Simulation summary

Crystal, Space group, Case, Theory, Result, measured
LiYbGaF6, P-31c, -, HSE06, calculated minimum vertical gap between the valence and conduction bands 1.86 eV; calculated band-gap energy (incl. SOC) 1.20 eV; calculated min. direct gap (incl. SOC) 1.20 eV, -
AgNb2O6, P2_1/c, -, HSE06, calculated minimum vertical gap between the valence and conduction bands 1.94 eV, -
Ba3SiO5, I4/mcm, -, r2SCAN0, calculated minimum vertical gap between the valence and conduction bands 6.07 eV; ρ_calc 5.83 g cm⁻³; signed distance to the hull of all other phases (positive above) -6 meV/atom, -
NaSi, C2/c, -, HSE06, calculated minimum vertical gap between the valence and conduction bands 1.77 eV; calculated band-gap energy (incl. SOC) 1.68 eV, -
C14H10Li2O6, P21/c, -, HSE06, calculated minimum vertical gap between the valence and conduction bands 1.90 eV; calculated band-gap energy (incl. SOC) 1.79 eV, -
GaGe2Sb, I-42d, -, HSE06, calculated minimum vertical gap between the valence and conduction bands 0.41 eV; calculated band-gap energy (incl. SOC) 0.27 eV; calculated min. direct gap (incl. SOC) 0.27 eV, -
ordered Mg0.5Zn1.5GaSbN4, P1, -, r2SCAN+rVV10, calculated minimum vertical gap between the valence and conduction bands 1.33 eV, -
AgRhF4, P2_1/c, -, GW (G₀W₀@r2SCAN), calculated minimum vertical gap between the valence and conduction bands 2.68 eV; QP weight at the VBM 0.70; renormalisation factor Z at the conduction-band minimum 0.69; calculated band-gap energy (incl. SOC) 2.63 eV; calculated min. direct gap (incl. SOC) 2.67 eV, -
Y2NpN4, Pbam, -, HSE06, calculated minimum vertical gap between the valence and conduction bands 2.63 eV, -
CsSCN, Pnma, -, HSE06, calculated minimum vertical gap between the valence and conduction bands 5.45 eV; calculated band-gap energy (incl. SOC) 5.45 eV, -
Cs3Nb2AsSe11, Cc, using the r2SCAN-rVV10 relaxed structure, G₀W₀@HSE06, calculated minimum vertical gap between the valence and conduction bands 2.69 eV, -
K2TiPoS2, Cmcm, -, HSE06, calculated minimum vertical gap between the valence and conduction bands 1.14 eV; calculated band-gap energy (incl. SOC) 1.00 eV; calculated min. direct gap (incl. SOC) 1.00 eV, -
Na5CmO4, Immm, -, HSE06, calculated minimum vertical gap between the valence and conduction bands 2.70 eV; calculated band-gap energy (incl. SOC) 2.20 eV, -
CuSbTe2, Pnma, -, HSE06, calculated minimum vertical gap between the valence and conduction bands 1.06 eV, -
FeSi-type OsSi, -, r2SCAN-optimized structure, "G₀W₀@r2SCAN, plus r2SCAN's shift by spin-orbit coupling", calculated minimum vertical gap between the valence and conduction bands 0.53 eV, "band gap = 0.34 eV (cubic FeSi type, 300 K)"
Ba4Cu3SnO9, Pm-3n, -, r2SCAN, calculated minimum vertical gap between the valence and conduction bands 0.91 eV; calculated band-gap energy (incl. SOC) 0.35 eV, -
C18H10Cd2N4O12, C2/m, -, HSE06, calculated minimum vertical gap between the valence and conduction bands 2.58 eV; calculated band-gap energy (incl. SOC) 2.58 eV, -
Mg(VO)2(PO4)2, C2/m, -, HSE06, calculated minimum vertical gap between the valence and conduction bands 3.78 eV, -
CsLuNb6Cl18, P-31c, -, HSE06, calculated minimum vertical gap between the valence and conduction bands 1.46 eV; calculated band-gap energy (incl. SOC) 1.45 eV, -
C8HCsN4O2, P-1, -, HSE06, calculated minimum vertical gap between the valence and conduction bands 2.46 eV; calculated band-gap energy (incl. SOC) 2.42 eV, -
HgBeTe2, Pna2_1, -, r2SCAN+rVV10, calculated minimum vertical gap between the valence and conduction bands 1.44 eV, -
K2BaZn2Se4, C2/m, -, HSE06, calculated minimum vertical gap between the valence and conduction bands 2.63 eV; calculated band-gap energy (incl. SOC) 2.52 eV, -
Th2Se5, Pbcn, r2SCAN-optimized structure, LC-ωPBE, calculated minimum vertical gap between the valence and conduction bands 5.30 eV, -
Bi2MnTe4, R-3m, -, HSE06, calculated minimum vertical gap between the valence and conduction bands 1.20 eV, "band gap = 0.17 eV (single crystal, 30 K, infrared interband onset)"